Simulation summary

Task: estimate the PET-MAD-S 1.6 (machine-learned potential) result for Y$_{4}$AsBiSb$_{2}$ (Cmmm).
Answer: bulk modulus 57 GPa

Q: What does r²SCAN+rVV10 with HSE06 band edges give for the point defect $\mathrm{Sb_{Ge}}$ in PdGeS$_{3}$ (C2/m)?
A: The unpaired-spin count for q = +1 is 0.00, the unpaired-spin count for q = 0 is 1 and the unpaired-spin count for q = -1 is 0.00.

Task: estimate the r²SCAN+rVV10 result for Bi$_{2}$Sr$_{2}$Se$_{5}$ (P$\bar{3}$m1) (absolute temperature 300 K).
Answer: cubic-to-harmonic force ratio in percent at classical thermal displacements 20, four-phonon share of heat-carrying phonon scattering in per cent 8 and wave-like tunneling share of κ$_{L}$ in percent 11

Task: estimate the r²SCAN result for Sr2RhPdSn4 (Amm2).
Answer: ħω_p 4.47 eV, root mean square (RMS) electron velocity on the Fermi surface 7.06 ×10⁵ m/s, electrical resistivity times electron MFP 17.9 ×10⁻¹⁶ Ω m², lowest plasma frequency ω$_{p}$ 3.85 eV, maximum plasma frequency 4.91 eV and figure of merit ρλ along the optimal transport axis 14.5 ×10⁻¹⁶ Ω m²

Task: estimate the r²SCAN result for Sn$_{3}$Ga$_{2}$Ba$_{2}$ (C2/m).
Answer: ε$_{1}$ at 633 nm 7.6 and ε$_{2}$ at 633 nm 25

Task: estimate the r²SCAN result for MnTaV$_{6}$ (Cmmm).
Answer: calculated density 8.321 g cm⁻³, ⟨d$_{NN}$⟩ 2.556 Å, a-axis lattice constant 6.090 Å, b 11.93 Å, c-axis lattice parameter 2.976 Å and average nearest-neighbor distance at the 8-coordinate Ta site 2.667 Å

Task: estimate the r²SCAN+U result for CaMnTi$_{8}$P$_{12}$O$_{48}$ (R$\bar{3}$).
Answer: modulus of rigidity (G) 54.6 GPa, tensile modulus 136 GPa, Poisson's ratio 0.24, calculated density 2.99 g cm⁻³, bulk modulus B 87.7 GPa and universal anisotropy index (5G_V/G$_{R}$ + K$_{V}$/K$_{R}$ − 6) 0.51

Q: What does r²SCAN+rVV10 give for YBiSe3 (P21/m) (at 600 K)?
A: The phonon frequency below which 50% of the heat is carried for a grain size of 100 nm is 33 cm-1 and the phonon frequency below which 90% of the heat is carried for a grain size of 100 nm is 124 cm-1.

Task: estimate the r²SCAN result for PtIn6Si2O9 (Fm-3m).
Answer: density of states effective mass for electrons 0.83 m₀, conduction-band effective DOS at 300 K 1.9e+19 per cm³, CB1–CB2 separation 1.33 eV, m$_{h}$* 3.1 m₀, valence band DOS mass 14 m₀ and valence band effective density of states N$_{v}$ at 300 K 1.4e+21 per cm³

Q: What does r²SCAN+rVV10 give for Rb$_{2}$WO$_{8}$ (P2$_{1}$/c)?
A: The net magnetic moment μ is 0.00 Bohr magnetons per atom.

Task: estimate the HSE result for TlScSb2O8 (Cmmm).
Answer: theoretical direct gap E$_{g}$^dir 2.75 eV, theoretical energy gap including spin-orbit interaction 2.73 eV and theoretical minimum direct band gap with spin-orbit coupling 2.76 eV

Task: estimate the r²SCAN+rVV10 result for Sc$_{2}$YNa$_{3}$Te$_{6}$ (C2/m).
Answer: electric field gradient V$_{zz}$ at Y 0.051 ×10²¹ V/m², (V$_{xx}$ − V$_{yy}$)/V$_{zz}$ at the Y site 0.31, electric field gradient V$_{zz}$ at Sc -0.37 ×10²¹ V/m², (V$_{xx}$ − V$_{yy}$)/V$_{zz}$ at the Sc site 0.04, Sc quadrupolar coupling magnitude 1.97 MHz and maximum scandium nuclear quadrupole resonance (NQR) frequency 0.422 MHz

Q: What does r²SCAN give for 3R-cuprous aluminate?
A: The cell volume per atom is 9.9 Å³/atom.
Experimentally, it has a volume of 10.04 Å³/atom (diffraction).

Task: estimate the r²SCAN result for HgNaF$_{4}$ (C2/m).
Answer: hole effective mass along [100] 5.9 m₀ and effective mass of holes in the b direction 41 m₀

Task: estimate the r²SCAN+rVV10 result for SrY2Te4 (P2/m).
Answer: bulk modulus 35 GPa

Q: What does r²SCAN+U give for NbMnLi$_{3}$O$_{6}$ (C2)?
A: The density of states effective mass for electrons is 3.6 m₀, the conduction-band effective DOS at 300 K is 1.7e+20 per cm³, the energy separation to the next conduction band of the same spin is 0.15 eV, the E$_{CBM}$(opposite spin) − E$_{CBM}$ is 0.84 eV, the m$_{h}$* is 3.3 m₀ and the valence band DOS mass is 3.3 m₀.

Task: estimate the r²SCAN result for TlCr2V3S8 (Cm).
Answer: net magnetic moment μ 0.29 Bohr magnetons per atom

Q: What does r²SCAN give for In$_{2}$Pt$_{9}$Sc (P4/mmm)?
A: The average Bader charge of Sc is 1.72 e, the average Bader charge of Pt is -0.44 e and the average Bader charge of In is 1.13 e.

Q: What does r²SCAN give for Ga$_{3}$ZnAu$_{4}$Ba$_{2}$ (P$\bar{4}$m2)?
A: The density of states at the Fermi energy is 0.61 per eV per atom.

Q: What does r²SCAN+rVV10 give for C6H7N3OS (P-1)?
A: The energy above the convex hull is 210 meV per atom, the cohesion energy is 4.74 eV atom⁻¹ and the calculated density is 1.68 g cm⁻³.

Q: What does PET-OMAD-S (machine-learned potential) give for MgCdHgSe3 (P-4m2)?
A: The frequency of the lowest Γ-point optical mode (negative values denote imaginary frequencies) is 20.05 cm-1, the isotropic average of the lattice thermal conductivity tensor at 300 K is 1.100 W/(m K), the κ$_{L}$ perpendicular to c at 300 K is 1.266 W/(m K), the c-axis component of the lattice thermal conductivity tensor at 300 K is 0.768 W/(m K) and the mean κ$_{lat}$ of the monoisotopic crystal at T = 300 K is 1.111 W/(m K).

Q: What does HSE give for ZnCrF6 (R-3)?
A: The frequency of the lowest Γ-point optical mode (negative values denote imaginary frequencies) is 90.55 cm-1.

Task: estimate the EAM (force field) result for Cu$_{2}$MgPd$_{3}$ (P$\bar{3}$m1) (remark: doubtful: it relaxed to a cell whose proportions differ from the given one's by over 8%).
Answer: frequency of the lowest Γ-point optical mode (negative values denote imaginary frequencies) 36.15 cm-1

Q: What does r²SCAN+rVV10 give for PaLaCa$_{2}$S$_{6}$ (R3)?
A: The distance between the nearest protactinium and sulfur atoms is 2.65 Å, the distance between the nearest calcium and sulfur atoms is 2.77 Å and the distance between the nearest lanthanum and sulfur atoms is 2.82 Å.

Q: What does GGA-PBEsol give for GaPdY$_{2}$ (P4/mmm)?
A: The direction-averaged ρλ is 18.14 10⁻¹⁶ Ω m², the basal-plane ρλ is 18.33 10⁻¹⁶ Ω m², the ρλ along the c-axis is 17.78 10⁻¹⁶ Ω m², the polycrystalline Poisson's ratio ν (Hill average) is 0.324, the longitudinal wave speed c$_{L}$ in a polycrystal is 4.320 km s⁻¹ and the v$_{t}$ (polycrystal) is 2.205 km s⁻¹.

Q: What does r²SCAN+U shifted to the HSE06 gap give for monazite cerium(III) phosphate?
A: The photon energy at which the direct absorption coefficient reaches 1 μm⁻¹ is 4.73 eV, the theoretical offset of the absorption onset above the band gap is 0.09 eV, the photon energy at which the direct absorption coefficient reaches 10 μm⁻¹ is 7.47 eV, the coefficient of direct absorption for 589 nm light is 0.00 per μm and the photovoltaic efficiency limit of a 0.5 μm film from direct optical transitions is 0.0 %.

Q: What does r²SCAN give for CuLi$_{3}$F$_{7}$ (Cm)?
A: The energy above the convex hull is 73 meV per atom, the cohesion energy is 3.64 eV atom⁻¹ and the calculated density is 3.02 g cm⁻³.

Task: estimate the r²SCAN result for TbH3 (P-3c1).
Answer: ε$_{1}$ at 633 nm 9.0 and ε$_{2}$ at 633 nm 0.46

Q: What does r²SCAN give for Au$_{2}$Mg$_{2}$SrGe$_{2}$ (R$\bar{3}$m)?
A: The average Bader charge of Sr is 1.41 e, the average Bader charge of Mg is 1.58 e, the average Bader charge of Au is -1.80 e and the average Bader charge of Ge is -0.49 e.

Task: estimate the r²SCAN result for NiTeS (Pmn21).
Answer: effective electron mass in the a direction 0.56 m₀, m$_{e}$*[010] 0.87 m₀ and electron effective mass along c 1.8 m₀

Q: What does HSE06+D3 give for GaHgBaLiPo4 (I-4, #82)?
A: The formation energy per atom is -0.70 eV atom⁻¹.

Task: estimate the MACE-MPA-0+D3(BJ) (machine-learned potential) result for a 2D sheet of IrPS$_{3}$Se (C2/m) (2-layer slab).
Answer: energy of cleavage 0.36 J/m2